Computed values

Calculations on tetragonal Zr2NbCN2 (I4mm, no. 107) with SCAN (remark: doubtful: it includes the strain energy of another functional's geometry) yield a formation energy of -1.40 eV per atom.

Calculations on arsenolite (arsenic trioxide) with r2SCAN+D4 yield a formation energy of -1.28 eV per atom. Measurements on it find a formation enthalpy of -312.8 kcal/mol (cubic, senarmontite type, 298 K).

With r2SCAN+rVV10, we obtain for trigonal copper(II) selenide (CuSe) (P-3m1, no. 164) a formation energy of -0.11 eV per atom. When CuSe (P63/mmc) is measured, the formation enthalpy is -39.6 kJ/mol (at 298 K, by calorimetry).

With DFT-PBE, we obtain for hexagonal vanadium carbide (VC) (P63/mmc, no. 194) (starting prototype: wurtzite) a formation energy of -0.40 eV per atom. Experimentally, VC (Fm-3m) has a formation enthalpy of -101.78 kJ/mol (298 K).

Calculations on CdGaAlTe4 (I-4) with DFT-r2SCAN yield a formation energy of -0.53 eV per atom.

Calculations on L12 TiRh3 with DFT-PBE yield a formation energy of -0.63 eV per atom.

Calculations on monoclinic Na2C2O4(CO3) (P21/m, no. 11) with DFT-r2SCAN yield a formation energy of -1.58 eV per atom.

With DFT-r2SCAN, we obtain for monoclinic Co2Be7Si2 (Pm, no. 6) a formation energy of -0.14 eV per atom.

With DFT-PBE, we obtain for cubic LiPt (P213, no. 198) a formation energy of -0.38 eV per atom.

With r2SCAN+U, we obtain for Li5Al2Mo3O10 (Cmc21) a formation energy of -2.40 eV per atom.

Calculations on trigonal Hf2ZrCN2 (P-3m1, no. 164) with PET-OMat-S (machine-learned potential) yield a formation energy of -1.58 eV per atom.

With DFT (LDA), we obtain for SrAs2O6 (P-31m) a formation energy of -2.09 eV per atom.